DFT-r2SCAN gives NaLi2AsO4 [I-42m] a density ρ of 3.30 g/cm^3, an energy above the lowest-energy combination of other phases of 5 meV per atom and an atomization energy per atom of 4.32 eV per atom.
DFT-r2SCAN predicts that Li2CuSi2 (lithium copper silicide) [I41/amd] has a ΔHf of -0.2 eV per atom.
DFT-r2SCAN gives Ba2La3As4 (barium lanthanum arsenide) [R-3m] a ΔHf of -1.6 eV per atom.
DFT-r2SCAN predicts that YFe2AsN [Cmcm] has a largest atom-resolved magnetic moment of 2.39 Bohr magnetons, a μ_0M_s of 0.00 T, an abs((N_↑ − N_↓)/(N_↑ + N_↓)) at EF of 0.0 % and a FM stabilisation energy against the most favourable competing order of -127 meV per magnetic atom.
PET-OMAD-S (machine-learned potential) gives YCu [Pm-3m] an atomic volume of 20 Å^3/atom.
GW (G₀W₀@PBE) predicts that TiSiC2 [P-4m2] ((110) plane strained biaxially by +2%) (remark: doubtful: the step to a band edge, which was taken from another method's bands, may not hold here) has a calculated direct gap Eg,dir of 0.991 eV.
r2SCAN+rVV10 predicts that Cs3As [Pm-3m] has a magnetic moment of 0.0 μB/atom.
DFT-PBEsol predicts that ScGa2InN4 (scandium gallium indium nitride) [Cmmm] has a DOS near EF (about ±0.2 eV) of 0.091 states/eV per atom.
DFT-r2SCAN gives AgSO4 [C2/c] a density ρ of 4.04 g/cm^3, an energy above the lowest-energy combination of other phases of -16 meV per atom and an atomization energy per atom of 3.87 eV per atom.
PBE+D3(BJ) gives a sheet of HfSeS [Cm] (2 layers) a cleavage energy of 0.4 J/m2.
r2SCAN+rVV10 gives Rb5Sc3Mo2S10 (rubidium scandium molybdenum sulfide) [C2/m] a density ρ of 3.83 g/cm^3, an energy above the lowest-energy combination of other phases of 51 meV per atom and an atomization energy per atom of 4.58 eV per atom.
DFT-r2SCAN predicts that Ti4Cu3 [P6/mmm] has a density ρ of 6.28 g/cm^3, an energy above the lowest-energy combination of other phases of 69 meV per atom, an atomization energy per atom of 4.41 eV per atom and a density of states at the Fermi level of 1.35 per eV per atom.
EAM (force field) gives hcp Ru [P63/mmc] a frequency of the lowest Γ-point optical mode (negative values denote imaginary frequencies) of 159.5 cm-1.
DFT-r2SCAN gives UOs2Si2 (uranium osmium silicide) [I4/mmm] a largest atom-resolved magnetic moment of 2.14 Bohr magnetons, a μ_0M_s of 0.00 T, an abs((N_↑ − N_↓)/(N_↑ + N_↓)) at EF of 0.0 % and a FM stabilisation energy against the most favourable competing order of -5 meV per magnetic atom.
DFT-r2SCAN predicts that Na2MoO4 (sodium molybdenum oxide) [Cmcm] has a density ρ of 3.29 g/cm^3, an energy above the lowest-energy combination of other phases of 36 meV per atom and an atomization energy per atom of 4.94 eV per atom. Experiment gives Na2MoO4 (cubic, H1_1 type, Fd-3m) a density of 3.6 g/cm³.
PET-OMAD-S (machine-learned potential) gives MgGeN2 [P3m1] (-3% biaxial strain in the (0001) plane) an atomic volume of 11 Å^3/atom.
DFT-PBEsol gives alpha-Ti ((0001) plane strained biaxially by -1.6%) a DOS near EF (about ±0.2 eV) of 1.060 states/eV per atom, an average electron speed at the Fermi level of 2.575 10⁵ m/s, a directionally averaged bare plasma frequency of 3.871 eV, an ωp (basal plane) of 3.758 eV, an intraband plasma frequency ωp (E ∥ c) of 4.087 eV and an orientation-averaged ρλ product of 11.58 10⁻¹⁶ Ω m². Experiment gives unstrained Ti (P63/mmc) a plasma energy of 2.52 eV (Drude fit by eye to infrared optical constants).
r2SCAN+rVV10 predicts that Cu3PtTe2I3 [P-3m1] has a ΔHf of -0.3 eV per atom.
DFT-r2SCAN gives LaSi [Cmcm] a density ρ of 5.35 g/cm^3, an atomization energy per atom of 5.11 eV per atom and a density of states at the Fermi level of 0.462 per eV per atom. Measurements on LaSi (Pnma) find a density of 5.43 g/cm³ (X-ray).
r2SCAN+rVV10 with independent particles and HSE06's gap, at long wavelengths gives CsAuSe3 (cesium gold selenide) [C2/c] (gap: HSE06, wavelength: 589, thickness: 500) a static refractive index in the independent-particle approximation of 2.62 and a long-wavelength birefringence in the independent-particle approximation of 0.385.
DFT-r2SCAN predicts that NdMg3Pt3In2 [Amm2] has an atomic volume of 21 Å^3/atom.
DFT-r2SCAN predicts that ThNiAsN [P4/nmm] has a density ρ of 9.16 g/cm^3, an energy above the lowest-energy combination of other phases of -113 meV per atom, an atomization energy per atom of 5.86 eV per atom and a density of states at the Fermi level of 0.38 per eV per atom.
DFT-r2SCAN gives hexagonal BaZrSe3 [P63/mmc] a ΔHf of -1.9 eV per atom.
DFT (LDA) predicts that the Pt-Al compound Pt2Al3 [P-3m1] has an atomic volume of 16 Å^3/atom.
DFT-PBEsol gives rhombohedral BaTiO3 (under uniaxial strain of +1.5% in the [0001] direction) a frequency of the lowest Γ-point optical mode (negative values denote imaginary frequencies) of 156.8 cm-1, a κl,avg (300 K) of 5.612 W/(m K), a κph(300 K) perpendicular to the c axis of 5.994 W/(m K) and an average lattice thermal conductivity of the isotopically pure crystal at 300 K of 5.633 W/(m K). As measured, unstrained BaTiO3 (P4mm) has a thermal conductivity of 6.2 W/(m K) (300 K) and a thermal conductivity of 3.9 W/(m K) (single crystal, in the basal plane, 295 K, frequency-domain thermoreflectance).
r2SCAN+rVV10 predicts that HfTcRuSb (hafnium technetium ruthenium antimonide) [P4/nmm] has a density ρ of 12.64 g/cm^3, an energy above the lowest-energy combination of other phases of -18 meV per atom, an atomization energy per atom of 6.25 eV per atom and a density of states at the Fermi level of 0.03 per eV per atom.
r2SCAN+rVV10 predicts that LaF3 (lanthanum fluoride) [R-3c] has a ΔHf of -4.4 eV per atom. In the lab, LaF3 (hexagonal, P-3c1) shows a formation enthalpy of -1731.8 kJ/mol (298 K).
r2SCANh predicts that SrCa2Ge2O7 [I4/mmm] has a calculated direct band gap of 4.20 eV, a density ρ of 5.20 g/cm^3 and an energy above the lowest-energy combination of other phases of 89 meV per atom.
DFT-r2SCAN predicts that the Ca-Lu-Rh-In compound CaLuRh2In2 [P21/m] has a B0 of 92 GPa.
DFT-r2SCAN predicts that LaPtSi3 (lanthanum platinum silicide) [I4mm] has a density ρ of 7.55 g/cm^3, an energy above the lowest-energy combination of other phases of -1 meV per atom, an atomization energy per atom of 5.61 eV per atom and a density of states at the Fermi level of 0.25 per eV per atom.
DFT-PBE predicts that LuN [Fm-3m] has an atomic volume of 14 Å^3/atom. Measurements on it find a volume of 13.53 Å³/atom (diffraction).
DFT-PBE gives AgS (silver sulfide) [Cmcm] a density ρ of 5.16 g/cm^3, an energy above the lowest-energy combination of other phases of 31 meV per atom, an atomization energy per atom of 2.81 eV per atom and a density of states at the Fermi level of 0.34 per eV per atom.